DFT results

Within r2SCAN, ordered Bi$_2$S$_{0.5}$Se$_{2.5}$ (space group C2/m) is found to have a volume of 30.7 Å³/atom. Within HSE06 with spin–orbit coupling, As$_2$Se$_2$Te (space group R3m) is found to have a number density of carriers of each sign without doping at 600 K of 5.3e+16 cm^-3 and a number density of carriers of each sign without doping at 900 K of 1.2e+18 cm^-3. Si$_3$Y (space group Pm$\bar{3}$m) was studied in PBEsol, where its Debye temperature (elastic) equals 463.8 K, its elastic tensor component C$_{11}$ equals 141.7 GPa, its elastic tensor component C$_{12}$ equals 67.31 GPa, its elastic tensor component C$_{13}$ equals 68.53 GPa, its elastic tensor component C$_{33}$ equals 144.5 GPa and its elastic tensor component C$_{44}$ equals 71.90 GPa. Within r2SCAN, Na$_3$P$_2$SbSr$_3$ (space group P$\bar{6}$2m) is found to have a hole effective mass (harmonic mean over directions) of 0.429 m0. Within r2SCAN+rVV10, CeHg3Se2F6 (space group C2/m) is found to have a valence-band separation E$_{v1}$ − E$_{v2}$ of 0.07 eV. Within r2SCAN, CuAu (space group Pmma) is found to have a volume of 14.6 Å³/atom. When CuAu (P4/mmm) is measured, the volume is 14.39 Å³/atom (diffraction). ordered Cs$_2$Rb$_{0.5}$K$_{0.5}$Sb (space group P$\bar{6}$m2) was studied in HSE06, where its computed band gap E$_g$ equals 0.72 eV. Within r2SCAN, Li$_{23}$Sr$_6$ (space group Fm$\bar{3}$m) is found to have an EFG V$_{zz}$ (Sr) of 1.02 ×10²¹ V/m², an electric field gradient asymmetry η at the strontium nucleus of 0.00, a magnitude of C$_Q$(Sr) of 7.49 MHz and a highest NQR transition frequency for Sr of 1.25 MHz. BrI$_2$RbSn (space group P2$_1$/m) was studied in r2SCAN+rVV10, where its EFG V$_{zz}$ (Rb) equals -1.45 ×10²¹ V/m², its electric field gradient asymmetry η at the rubidium nucleus equals 0.04, its magnitude of C$_Q$(Rb) equals 4.69 MHz, its highest NQR transition frequency for Rb equals 2.34 MHz, its EFG V$_{zz}$ (Sn) equals -9.77 ×10²¹ V/m² and its electric field gradient asymmetry η at the tin nucleus equals 0.10. chalcopyrite AgInTe$_2$ (P = 0.5 GPa) was studied in HSE06, where its volume equals 33.8 Å³/atom. When AgInTe2 (I-42d) at ambient pressure is measured, the volume is 33.02 Å³/atom (diffraction). Within r2SCAN, Ge$_4$Ir$_3$Y$_2$ (space group Cmce) is found to have a PDOS(E$_F$) of yttrium 4d orbitals per eV per atom of Y of 0.40, a PDOS(E$_F$) of iridium 5d orbitals per eV per atom of Ir of 0.38, a PDOS(E$_F$) of germanium 4s orbitals per eV per atom of Ge of 0.021 and a PDOS(E$_F$) of germanium 4p orbitals per eV per atom of Ge of 0.24. Within PBEsol, Ca$_2$Te$_3$Zn (space group P$\bar{3}$m1) is found to have a hole effective mass (harmonic mean over directions) of 0.280 m0, a G$_{VRH}$ of 11.27 GPa, a Hill Young's modulus E$_H$ of 31.27 GPa, an elastic tensor component C$_{11}$ of 61.56 GPa and an elastic tensor component C$_{12}$ of 43.12 GPa. Within r2SCAN+rVV10, BSe$_3$V (space group R$\bar{3}$) (remark: without LO-TO splitting) is found to have an ω$_{max}$(Γ) of 776 cm^-1. Within r2SCAN+rVV10, Au$_2$BaGeS$_2$Se$_2$ (space group C2) is found to have an EFG V$_{zz}$ (Ba) of -6.66 ×10²¹ V/m², an electric field gradient asymmetry η at the barium nucleus of 0.72, a magnitude of C$_Q$(Ba) of 38.0 MHz, a highest NQR transition frequency for Ba of 20.6 MHz and an EFG V$_{zz}$ (Ge) of 0.35 ×10²¹ V/m². Within r2SCAN+SOC, Z-phase CrNTa (space group P4/nmm) ((100) biaxial strain, ε$_∥$ = +1%, ε$_⊥$ = 0) is found to have a DOS within ~0.2 eV of E$_F$ of 0.344 states/eV per atom, a strain energy of 4.854 meV per atom and an average in-plane stress (tensile positive) of 6.858 GPa. Within r2SCAN, AlGdO$_3$ (space group R$\bar{3}$c) (at a temperature of 300 K) is found to have a median MFP of heat-carrying phonons of 4.2 nm, a median group velocity v$_g$ of the heat carriers of 3.5 km s⁻¹ and a median heat-carrier lifetime of 1.7 ps. Within HSEsol, NbCoCu4 (space group F-43m) (+3% biaxial strain in the (001) plane, other dimensions held) (remark: doubtful: the average over energy may be far from the value at the Fermi level itself, and can even change the other way) is found to have a DOS within ~0.2 eV of E$_F$ of 0.161 states/eV per atom. Within r2SCAN, ReB2-type B$_2$Mn is found to have an enthalpy of formation of -0.23 eV atom⁻¹. Measurements on B2Mn (P6/mmm) find a formation enthalpy of -94.2 kJ/mol (298 K). Within r2SCAN, Cu$_3$O$_4$Y (space group Pm$\bar{3}$n) is found to have a K/G of 3.41, a longitudinal sound velocity v$_L$ of 6.17 km s⁻¹, a sound velocity v$_T$ (shear mode) of 2.83 km s⁻¹, a v$_m$ of 3.19 km s⁻¹, a Debye temperature of 428 K and a minimum lattice thermal conductivity κ$_{min}$ of 1.3 W/mK. Within r2SCAN+rVV10, Rb3SiPo3 (space group C2/m) is found to have a hull distance of 0.0 meV per atom, an atomisation energy per atom of 2.88 eV atom⁻¹, a crystal density of 5.09 g cm⁻³ and a ΔE$_f$ with SOC of -0.722 eV atom⁻¹. Electrons in AgS$_2$Sc (space group P$\bar{3}$m1) was studied in r2SCAN with spin–orbit coupling (remark: The undoped crystal's own electrons and holes change the coefficient by 10 μV/K or more up to 10¹⁸ per cm³ at 900 K, and the second set's often at heavier doping and lower temperature too. Those values hang on the gap, and on giving electrons and holes the same relaxation time. r2SCAN usually makes a gap too narrow. HSE06 gives these bands a gap of 1.91 eV), where its maximum power factor divided by relaxation time at 300 K equals 11 ×10¹⁰ W/(m K² s), its maximum power factor divided by relaxation time at 600 K equals 34 ×10¹⁰ W/(m K² s) and its maximum power factor divided by relaxation time at 900 K equals 65 ×10¹⁰ W/(m K² s). TaRu(110) on an Y$_6$WO$_{12}$(10$\bar{1}$1) substrate was studied in r2SCAN+rVV10 (remark: this method failed a lab check: work of separation), where its work of separation W$_{sep}$ equals 2.64 J m⁻². Within HSE06, a defect pair of substitutional In on the Ga site and substitutional B on the Ga site in α-GaN is found to have a total magnetization for charge state q = +1 of 1 μB and a total magnetization for charge state q = 0 of 0 μB. Al$_2$Ba$_2$CaP$_4$ (space group C2/m) was studied in r2SCAN+rVV10 shifted to the HSE06 gap, where its n (E ∥ b, λ = 589 nm) equals 3.11, its refractive index at 589 nm in a direction 30° from the a axis equals 3.26 and its refractive index at 50° from [001] at a wavelength of 589 nm equals 3.41.